Compound & Space group & System & Theory & Cell volume per atom [Å^3/atom] & observed \\
\hline
Cd2SnSe3S & Cm & - & PET-OMat-S (machine-learned potential) & 30.3 & - \\
CuCo2S4 (copper cobalt sulfide) & Fd-3m & - & r2SCAN & 15.0 & volume 15.14 Å³/atom (diffraction) \\
Nb5Ni & Cmmm & - & r2SCAN & 16.8 & Nb5Ni (Fd-3m): volume 16.44 Å³/atom (diffraction) \\
FeSi3P5 & P6_3/mmc & - & r2SCAN+rVV10 & 16.6 & - \\
TiNb & P-6m2 & 3 + 3 superlattice & r2SCAN+rVV10 & 17.7 & - \\
Ta2CuGa3 & P6_3/mmc & - & r2SCAN & 14.6 & - \\
CaIr2O6 & P-31m & - & PBEsol & 12.7 & - \\
TlAgPbCl4 & P21/m & - & r2SCAN+rVV10 & 27.1 & - \\
LiZn3 & P63/mmc & - & HSE06 & 14.5 & - \\
HgCd3Te4 & P-43m & - & r2SCAN+rVV10 & 34.6 & - \\
CaAg2SiSe4 & I222 & - & r2SCAN+rVV10 & 23.8 & - \\
Pd2NiPtGe2 & P-4m2 & - & MACE-MPA-0 (machine-learned potential) & 15.0 & - \\
InGaAl2P4 & Pmm2 & - & PBEsol & 21.5 & - \\
Lu3Y13O24 & P1 & - & r2SCAN & 14.7 & - \\
FeZrI6 & P-31c & - & r2SCAN+rVV10 & 36.7 & - \\
V4Si2N & Pbam & - & r2SCAN & 12.0 & - \\